Simulation summary

When Sr on Ag's site in AgCuGa2O4 (space group P-6m2) is calculated with r²SCAN with HSE06 band edges, the transition level above valence band (+1/0) is 1.58 eV and the transition level below conduction band (+1/0) is 0.06 eV.
When CsK$_2$IBr$_4$ (space group C2/c) is calculated with r²SCAN+rVV10, the energy of formation is -1.4 eV per atom.
We ran r2SCAN meta-GGA on La4IrPtAu2 (space group P2/m) and found that its reflectance (450 nm) is 29 %, its reflectance (550 nm) is 73 %, its reflectance (633 nm) is 77 % and its reflectance (650 nm) is 76 %.
When CuMnO$_2$ (space group C2/m) is calculated with Boltzmann equation in r²SCAN+U (remark: without scattering by spins), the ratio of the best direction's lattice thermal conductivity to the worst's at 300 K by the Boltzmann equation in r2SCAN+U is 3.05, the lattice thermal conductivity in its worst direction at 300 K by the Boltzmann equation in r2SCAN+U is 10.23 W/(m K) and the mean lattice thermal conductivity at 300 K by the Boltzmann equation in r2SCAN+U is 23.36 W/(m K).
We ran r²SCAN+rVV10 on Bi$_2$SnS$_4$ (space group C2/m) and found that its electrons per atom (filled shells, Bi 6s) is 2.0, its band centre from the valence band top (filled shells, Bi 6s) is -10.75 eV, its electrons per atom (filled shells, Bi 6p) is 2.2, its electrons per atom (filled shells, Sn 5s) is 1.9, its band centre from the valence band top (filled shells, Sn 5s) is -5.35 eV and its electrons per atom (filled shells, Sn 5p) is 1.6.
When non-crystalline Se$_{0.6}$As$_{0.22}$In$_{0.18}$ is calculated with r²SCAN+rVV10 (remark: a learned potential made the glass), the harmonic heat capacity (100 K) is 0.214 J/(g K), the harmonic heat capacity (150 K) is 0.251 J/(g K), the harmonic heat capacity (200 K) is 0.268 J/(g K), the harmonic heat capacity (250 K) is 0.277 J/(g K), the harmonic heat capacity (300 K) is 0.282 J/(g K) and the harmonic heat capacity (400 K) is 0.288 J/(g K).
We ran r²SCAN+rVV10 on rhombohedral tungsten(IV) sulfide and found that its volume is 18 Å³ per atom. As measured, it has a volume of 17.74 Å³/atom (diffraction).
We ran r²SCAN+rVV10 on NaSnN (space group R3m) and found that its calculated band gap is 1.4 eV.
We ran r2SCAN meta-GGA on ZrZnGaAl (space group Pmmm) and found that its mean Bader basin volume (Zr) is 15.3 Å³, its mean Bader basin volume (Zn) is 16.7 Å³, its mean Bader basin volume (Ga) is 19.2 Å³ and its mean Bader basin volume (Al) is 15.0 Å³.
We ran r²SCAN+rVV10 on KLiTcCl$_6$ (space group P$\bar{3}$1c) and found that its bulk over shear modulus is 2.22, its longitudinal sound speed is 3.41 km/s, its transverse sound speed is 1.81 km/s, its mean sound speed is 2.02 km/s, its Debye temperature is 202 K and its minimum lattice thermal conductivity is 0.44 W/(m K).
When BiIn$_2$SnTe$_4$ (space group P2/m) is calculated with r²SCAN+rVV10, the resistivity times mean free path along worst axis is 25.5 ×10⁻¹⁶ Ω m².
We ran r2SCAN meta-GGA on MgGaF$_6$ (space group Fm$\bar{3}$m) and found that its colour CIELAB (L*) is 2, its colour CIELAB (a*) is 8, its colour CIELAB (b*) is -7 and its colour CIELAB (C*) is 11.
When interstitial H in magnesium selenate (MgSeO$_4$) (space group Cmcm) (μ$_i$ fixed by the host's decomposition phases) is calculated with r²SCAN with HSE06 band edges, the formation energy with Fermi level in mid gap is 1.23 eV.
We ran HSE06 hybrid DFT on a Cu$_2$Sc$_2$O$_5$(100) slab (space group Pna2$_1$) (terminated by O over Cu, Sc and O, from the bulk band edges) and found that its surface ionization energy is 6.7 eV.
When BaCo$_2$Si (space group P6$_3$/mmc) (under biaxial strain of -3.6% in the (0001) plane) is calculated with HSE06 hybrid DFT, the net moment is 0.8 μB per atom.
When Ca$_2$BiO$_2$(AsO$_4$) (space group Cmc2$_1$) is calculated with r2SCAN meta-GGA, the electron density of states mass is 2.0 m_e, the effective density of conduction states at 300 K is 7.2e+19 per cm³, the distance to the next conduction band is 0.65 eV, the hole mass is 8.6 m_e, the hole density of states mass is 8.5 m_e and the effective density of valence states at 300 K is 6.2e+20 per cm³.
We ran r2SCAN meta-GGA on MnFe$_5$Co$_6$ (space group Immm) and found that its field gradient Vzz (Mn) is -0.06 ×10²¹ V/m², its field gradient's asymmetry (Mn) is 0.43, its quadrupole coupling size (Mn) is 0.468 MHz and its highest NQR line (Mn) is 0.136 MHz.
When CoIn(BO$_3$)$_2$ (space group R$\bar{3}$) is calculated with r²SCAN+U, the electronic permittivity is 4.42, the ionic permittivity is 4.29, the refractive index is 2.10, the birefringence is 0.216, the reflectance below the gap is 0.126 and the electronic polarisability is 11.6 Å³ per formula unit.
We ran r2SCAN meta-GGA on Pd2InSn (space group Pmmn) and found that its resistivity times mean free path along worst axis is 16.8 ×10⁻¹⁶ Ω m².
When CsMnAs (space group P4/nmm) is calculated with r²SCAN+rVV10, the rms displacement along one axis at 0 K (Cs) is 0.046 Å, the rms displacement along one axis at 0 K (Mn) is 0.048 Å and the rms displacement along one axis at 0 K (As) is 0.044 Å.
We ran SevenNet-0+D3(BJ) (machine-learned potential) on YInSi$_2$O$_7$ (space group C2) and found that its elastic Debye temperature is 506.0 K.
When BiSbTe (space group Pnma) is calculated with HSEsol (remark: the crystal is unstable), the energy given off on taking up O2 is 4.78 eV per molecule.
When NaAgO (space group I4/mmm) is calculated with r2SCAN meta-GGA, the distance to the next valence band is 0.17 eV.
We ran OFR2 on TaNb2Si6 (space group C222) and found that its density of states within about 0.2 eV of the Fermi level is 0.362 states/eV per atom.
We ran r2SCAN meta-GGA on HfZrNi$_2$Cu$_2$In$_2$ (space group P$\bar{4}$m2) and found that its field gradient Vzz (Cu) is 0.34 ×10²¹ V/m², its field gradient's asymmetry (Cu) is 0.96, its quadrupole coupling size (Cu) is 1.82 MHz and its highest NQR line (Cu) is 1.04 MHz.
We ran r2SCAN meta-GGA on CoZn$_8$ (space group I4/mmm) and found that its log moment slope with log volume is 2.01 and its hydrostatic bulk modulus is 104 GPa.
We ran r2SCAN meta-GGA on Zr$_3$Ti$_3$Ge$_2$P (space group P$\bar{6}$2m) and found that its energy of formation is -1.0 eV per atom.
When Nb$_7$S$_{12}$ (space group C2/m) is calculated with HSE06 hybrid DFT, the calculated band gap is 0.0 eV.
When barium hexafluorohafnate (BaHfF$_6$) (space group Cmme) is calculated with r2SCAN meta-GGA, the mean Bader basin volume (Ba) is 23.4 Å³, the mean Bader basin volume (Hf) is 9.2 Å³ and the mean Bader basin volume (F) is 14.2 Å³.
We ran DFT (PBEsol) on H incorporated on the O sublattice (site 2 of 3) in tricalcium tellurate (Ca$_3$TeO$_6$) (space group P2$_1$/c) (site fraction 1/24) and found that its net spin moment of the cell is 1 μB and its largest spin moment on one atom is 0.140 μB.
We ran r²SCAN+U+rVV10 on GeW$_2$O$_7$ (space group Pnma) and found that its largest atomic moment is 0.43 μB, its magnetisation is 0.00 T and its lead of parallel spins over the best other order is -5 meV per magnetic atom.
When zirconium tungstate (ZrW$_2$O$_8$) (space group P$\bar{3}$m1) is calculated with r²SCAN+rVV10, the field gradient Vzz (Zr) is 3.07 ×10²¹ V/m², the field gradient's asymmetry (Zr) is 0.00, the quadrupole coupling size (Zr) is 13.1 MHz, the highest NQR line (Zr) is 3.92 MHz, the field gradient Vzz (W) is 7.38 ×10²¹ V/m² and the field gradient's asymmetry (W) is 0.00.